First-principles data

crystal & space group & system & method & result & expt. \\
\hline
WMo2Te2O15 & P1 & - & HSE06 & enthalpy of formation -1.43 eV per atom & - \\
LiGaO2 & I41/amd & - & r2SCAN & mass per unit volume 5.210 g/cm^3; average nearest-neighbor distance ⟨d$_{NN}$⟩ 1.971 Å; unit-cell edge length a 4.034 Å; cell parameter along the c axis 8.512 Å; ⟨d$_{NN}$⟩ (Ga site, 6-fold coordination) 2.001 Å & LiGaO2 (orthorhombic, class 2mm, Pna21): density = 4.19 g/cm³ \\
Ti$_2$BN & Cmcm & - & PBEsol & αK_T (PBEsol, 300 K) 4.13 MPa/K & - \\
ScPt$_2$Ga & Fm-3m & - & PET-OMat-S (machine-learned potential) & lowest zone-centre optic mode frequency (negative when imaginary) 48.64 cm⁻¹ & - \\
Ni$_3$In$_2$Ga & P-6m2 & - & PBEsol & smallest principal value of the phonon-limited resistivity tensor at room temperature 3.57 μΩ·cm; maximum-to-minimum directional resistivity ratio 7.13; ρ(300 K) for 8 nm × 8 nm wire 8.0 μΩ·cm & - \\
Rb$_3$Nb$_2$AsSe$_{11}$ & Cc & - & r²SCAN+rVV10 & mass per unit volume 4.66 g/cm^3; energy relative to the most stable decomposition products -14 meV atom⁻¹; cohesive energy of the solid 3.74 eV per atom & - \\
Co2NiB & Pnma & - & r2SCAN & net magnetization 0.82 Bohr magnetons per atom & - \\
HfWVC$_3$ & P3m1 & - & PET-OMAD-S (machine-learned potential) & lowest zone-centre optic mode frequency (negative when imaginary) 101.1 cm⁻¹ & - \\
GdCl$_3$ & Cmcm & - & r2SCAN & mean atomic volume 25.4 A^3/atom & GdCl3 (P63/m): volume = 24.09 Å³/atom (diffraction) \\
Hg$_7$Ga$_{11}$Ge$_7$P$_{25}$ & P1 & gap: HSE06, wavelength: 827, thickness: 500 & r²SCAN with independent particles and HSE06's gap & spread of the absorption onset energy E$_{onset}$ between polarisations 0.25 eV; abs. coeff. (827 nm) 0.45 per μm; maximum theoretical power conversion efficiency (PCE) of a solar absorber layer 500 nm thick 26.5 %; electronic contribution to the relative permittivity at the independent-particle level 10.89 & - \\
rock-salt LiCl & Fm-3m & - & GW (G0W0@PBE) & calculated bandgap energy 9.14 eV & band gap = 9.4 eV (NaCl structure) \\
Au$_4$Al & P4/mcc & - & r2SCAN & mass per unit volume 15.39 g/cm^3; energy relative to the most stable decomposition products 78 meV atom⁻¹; cohesive energy of the solid 3.59 eV per atom; density of states at the Fermi energy 0.23 per eV per atom & Au4Al (cubic): density = 16.38 g/cm³ (X-ray density from lattice constant) \\
In & I4/mmm & +1.5% (110) biaxial strain & r2SCAN & λ$_{ep}$ 1.105; electron mean free path at room temperature 8.001 nm & unstrained In (I4/mmm): electron–phonon coupling constant = 0.805 (inversion of superconducting tunnelling spectra) \\
TiVSn & P-3m1 & - & r2SCAN & mass per unit volume 6.84 g/cm^3; cohesive energy of the solid 4.47 eV per atom; density of states at the Fermi energy 1.06 per eV per atom & - \\
SrTe2Br & Cmcm & - & r2SCAN & mean atomic volume 32.6 A^3/atom & - \\
Li$_2$ZnAl & F-43m & - & isotropic Eliashberg theory in PBEsol & superconducting T$_c$ within the isotropic approximation to Eliashberg theory 0.0 K & - \\